Computed values

crystal & symmetry & method & result & experimental value \\
\hline
Rb4I3 & I4/mmm & r2SCAN+rVV10 & atomic volume 48.0 Å³ per atom & - \\
rhombohedral CuScO2 & - & HSE06 & computed E_g (direct) 3.64 eV & optical gap 3.88 eV (3-layer polytype, powder, UV-vis absorption spectra) \\
LuZr3S6 & C2/m & PBEsol & mass per unit volume 5.27 g/cm3; electronic DOS g(E_F) 0.50 per eV per atom & - \\
Cs2RhO3 & Immm & r2SCAN+rVV10 & maximum local moment m_max 0.74 Bohr magnetons; μ_0M_s 0.00 T; absolute spin polarisation at the Fermi level 0.0 %; energy of the lowest non-ferromagnetic order relative to the ferromagnetic state -4.4 meV per magnetic atom & - \\
OsSbTe & P21/c & r2SCAN+rVV10 & modulus of elasticity in shear 92 GPa; E 225 GPa & - \\
cubic HfO2 & Fm-3m & HSE06 & magnetic moment per atom 0.00 Bohr magnetons per atom & - \\
rock-salt LaP & Fm-3m & PBEsol & N(E) within ~0.4 eV of E_F 0.210 states/eV per atom; Hill-averaged shear modulus G_H 46.45 GPa; VRH Young's modulus 116.3 GPa; C11 181.5 GPa; C12 26.50 GPa; C44 32.55 GPa & - \\
hcp Sc & - & r2SCAN & electron-phonon resistivity at 300 K 57.4 uOhm cm & resistivity 58.8 μΩ cm (273 K, electrical conductivity) \\
In2S3 & Fddd & r2SCAN & ε_inf 7.24 & In2S3 (I41/amd): electronic permittivity 6.5 \\
LiBa2AsTe & P63/mmc & G0W0 with spin-orbit coupling & computed band gap 2.14 eV & - \\
TlAuO2 & Cmcm & r2SCAN & computed E_g (direct) 1.43 eV & - \\
Hf(TeO3)2 & P3 & LDA & atomic volume 14.0 Å³ per atom & - \\